Curie temperature: theory against experiment

calcite-type VBO3 (R-3c): calculated: HSE06 fit to orders, Monte Carlo, by the fit to orders in HSE06 27 K; r2SCAN+U fit to orders, Monte Carlo 57 K; r2SCAN+U 57 K | expt.: 32.5 K (calcite type); 32 K (roughly)
perovskite YTiO3: calculated: r2SCAN+U 55 K; r2SCAN fit to orders, Monte Carlo 133 K | expt.: 30 K (GdFeO3 type, approximate); 26.8 K (by capacitive dilatometry, on a single crystal); 29 K (perovskite)
filled skutterudite EuRu4P12: calculated: r2SCAN+U 13 K | expt.: 17.8 K (filled skutterudite, single crystal, resistivity derivative); 18 K (filled skutterudite, 151Eu Mössbauer)
Cs2AgF4 (Cmce): calculated: r²SCAN 16 K | expt.: 15 K (roughly, by SQUID magnetometry, on a powder)
KCr4O8 (I4/m): calculated: r²SCAN 516 K | expt.: 180 K
spinel CdCr2Se4: calculated: r²SCAN 169 K; r2SCAN fit to orders, Monte Carlo 169 K; r2SCAN+rVV10 fit to orders, Monte Carlo 164 K | expt.: 130 K (spinel); 128 K (spinel)
Prussian blue analogue CsMnCr(CN)6: calculated: r²SCAN 111 K | expt.: 90 K (Prussian blue analogue, ferrimagnetic ordering temperature)
NaMnCrF6 (P321): calculated: r2SCAN+U 13 K | expt.: 21 K
monoclinic double perovskite Lu2NiMnO6: calculated: r2SCAN+U fit to orders, Monte Carlo 87 K; r2SCAN+U 87 K | expt.: 45 K
Eu3S4 (I-43d): calculated: r2SCAN+U 260 K | expt.: 3.8 K
Ca3Cu3(PO4)4 (P21/c): calculated: r2SCAN+U 2.9 K | expt.: 0.8 K